Computed values

crystal  space group  system  method  remark  result  measured
YCu4Al8  I4/mmm  -  r2SCAN meta-GGA  -  interband imaginary permittivity ε″ at 0.5 eV 78; interband imaginary permittivity ε″ at 0.75 eV 76; interband imaginary permittivity ε″ at 1 eV 51; interband imaginary permittivity ε″ at 1.25 eV 49; interband imaginary permittivity ε″ at 1.5 eV 39; interband imaginary permittivity ε″ at 2 eV 34  -
Ac2MnInO6  C2/m  -  r²SCAN+U shifted to the HSE06 gap  -  calculated optical absorption onset relative to Eg 0.59 eV; optical absorption edge at 10 μm⁻¹ (direct transitions only) 3.01 eV; direct absorption coefficient at 589 nm 0.00 per μm; photovoltaic efficiency limit of a 0.5 μm film from direct optical transitions 4.1 %  -
tetragonal LiY4Ru3  P4/mmm  -  r2SCAN meta-GGA  -  density of states at the Fermi energy 0.40 per eV per atom  -
GeSi7  R-3m  -  the study of doping limits (r²SCAN, against HSE06's band edges)  -  n-type doping limit below the conduction band minimum -1.21 eV; p-type doping limit relative to the valence band maximum -1.59 eV  -
ScWMo  Imma  -  r2SCAN meta-GGA  -  reflectance (λ = 450 nm) 62 %; reflectance (λ = 550 nm) 66 %; reflectance (λ = 633 nm) 62 %; reflectance (λ = 650 nm) 61 %  -
trigonal Rb3CaMn2Cl9  P-3m1  -  r²SCAN+U+rVV10 shifted to the HSE06 gap  -  optical absorption edge at 1 μm⁻¹ (direct transitions only) 5.81 eV; calculated optical absorption onset relative to Eg 0.04 eV; optical absorption edge at 10 μm⁻¹ (direct transitions only) 6.17 eV; direct absorption coefficient at 589 nm 0.00 per μm; photovoltaic efficiency limit of a 0.5 μm film from direct optical transitions 0.0 %  -
HfGe  Pnma  -  r²SCAN+rVV10  -  volume per atom 18.0 A^3/atom  -
orthorhombic MgNiSn2  Cmmm  (100) face, 9.2 Å film  r²SCAN+rVV10  doubtful  electronic density of states near the Fermi level (within about 0.2 eV) 0.581 states/eV per atom  -
rock-salt SrS  Fm-3m  interstitial H, in the growth that favours it most  r²SCAN+rVV10 with HSE06 band edges  -  formation energy with the Fermi level at midgap 1.74 eV  -
In0.56Sn0.2Mg0.19Si0.05O1.53 glass  -  -  r²SCAN+rVV10  a learned potential made the glass  harmonic phonon specific heat at 500 K 0.478 J/g·K; harmonic phonon specific heat at 600 K 0.493 J/g·K  -
orthorhombic Ta2NbGe  Cmcm  -  r2SCAN meta-GGA  -  real relative permittivity (n² − k²) at 633 nm 3.5; absorptive part ε2 of the complex permittivity for 633 nm light 24  -
β-TaON  -  oxygen-on-nitrogen antisite (O_N), in the growth that favours it most  r²SCAN with HSE06 band edges  further charges may be stable  defect formation energy ΔHD,q (q = +1, EF = EV) -2.49 eV  -
tetragonal Mg5PdAg4  P4/mmm  -  r2SCAN meta-GGA  -  reflectance (λ = 450 nm) 75 %; reflectance (λ = 550 nm) 72 %; reflectance (λ = 633 nm) 73 %; reflectance (λ = 650 nm) 75 %  -
TiS3(001)/InSe(0001) (P6_3/mmc) heterojunction  -  -  r²SCAN+rVV10 with HSE06 band edges  -  band offset VBM(TiS3) − VBM(InSe) -0.26 eV; band offset CBM(TiS3) − CBM(InSe) -0.30 eV  -
triclinic K2SrF6  P-1  -  r2SCAN meta-GGA  -  E above hull 75 meV/atom; cohesive energy 3.68 eV atom⁻¹; crystal density 3.17 g/cm3  -
trigonal Li2MnF6  P-3m1  -  r²SCAN+U  -  E above hull 32 meV/atom; crystal density 3.36 g/cm3  -
orthorhombic SbAsS3  Pmn2_1  -  r²SCAN+D3(BJ)  -  E_form -0.27 eV atom⁻¹  -
Hf2NbMn8Al  P3m1  -  r2SCAN meta-GGA  -  incompressibility 87 GPa  -
tetragonal Ba3Sc2Cu2O5S2  I4/mmm  -  HISS  without LO-TO splitting  highest-frequency Γ mode without LO–TO splitting 738 cm-1  -
monoclinic CaGeSe2  Pm  holes  r²SCAN with spin–orbit coupling  The undoped crystal's own electrons and holes change the coefficient by 10 μV/K or more up to 10¹⁸ per cm³ at 900 K, and the second set's often at heavier doping and lower temperature too. Those values hang on the gap, and on giving electrons and holes the same relaxation time. r2SCAN usually makes a gap too narrow. HSE06 gives these bands a gap of 1.05 eV  maximum S²σ/τ at 300 K 8.9 ×10¹⁰ W/(m K² s); maximum S²σ/τ at 600 K 28 ×10¹⁰ W/(m K² s); maximum S²σ/τ at 900 K 57 ×10¹⁰ W/(m K² s)  -
orthorhombic CaPb2S3  Immm  (011) face  r²SCAN+rVV10  -  surface formation energy 0.56 J m-2  -
triclinic CsSnSe3  P-1  -  r²SCAN+rVV10  -  incompressibility 17 GPa  -
cubic SrLa2O4  Fd-3m  substitutional chromium impurity at the lanthanum site (Cr_La)  HSE06 hybrid DFT  -  acceptor ionization energy (0/-1) 3.60 eV; (0/-1) defect level below the bottom of the conduction band 1.54 eV; (-1/-3) defect level above the top of the valence band 4.83 eV; (-1/-3) defect level below the bottom of the conduction band 0.31 eV  -
tetragonal SrRh2Cu4  I4/mmm  -  r²SCAN with spin–orbit coupling  -  magnetic anisotropy constant K -4.55 MJ/m³; magnetic anisotropy energy (MAE) -1.5 meV per magnetic atom; spin magnetization 0.13 T  -
tetragonal Cs2NiO2  I4/mmm  -  r²SCAN+U+rVV10  -  main component Vzz of the EFG tensor at Cs 7.13 ×10²¹ V/m²; η of the EFG at Cs 0.01; Cs quadrupolar coupling constant CQ (absolute value) 0.591 MHz; maximum cesium nuclear quadrupole resonance (NQR) frequency 0.127 MHz; main component Vzz of the EFG tensor at Ni 0.25 ×10²¹ V/m²; η of the EFG at Ni 0.02  -
orthorhombic AsPO4  Cmcm  -  optB86b-vdW  -  volume per atom 12.7 A^3/atom  AsPO4 (Pnma): volume 12.71 Å³/atom (diffraction)
tetragonal La3LuCu2O8  P4mm  -  r²SCAN+U  -  mean Bader effective charge QB of La 2.10 e; mean Bader effective charge QB of Lu 2.21 e; mean Bader effective charge QB of Cu 1.05 e; mean Bader effective charge QB of O -1.33 e  -
monoclinic MnGeO2  P2_1  -  r²SCAN+U+rVV10  -  E_form -1.56 eV atom⁻¹  -
monoclinic Ag3OF  P2_1/c  -  HSE06 hybrid DFT  -  calculated minimum direct band gap 1.12 eV; calculated SOC-corrected band gap 0.94 eV  -
orthorhombic Cs2KRbAu4Se4  Imm2  -1% uniaxial strain along [100]  MACE-MPA-0 (machine-learned potential)  doubtful: it relaxed to a cell whose proportions differ from the given one's by over 8%  ΔE vs. the undeformed cell 0.440 meV/atom; uniaxial stress (+ tensile, − compressive) -0.380 GPa  -
rhombohedral TlY3O6  R-3  -  r2SCAN meta-GGA  -  main component Vzz of the EFG tensor at Y -7.60 ×10²¹ V/m²; η of the EFG at Y 0.62  -
rhombohedral FeSnF6  R-3  -  PBEsol+DMFT  -  largest paramagnetic-state d-shell local moment at long times 3.911 μ_B; maximum instantaneous local moment of a d shell 3.923 μ_B  -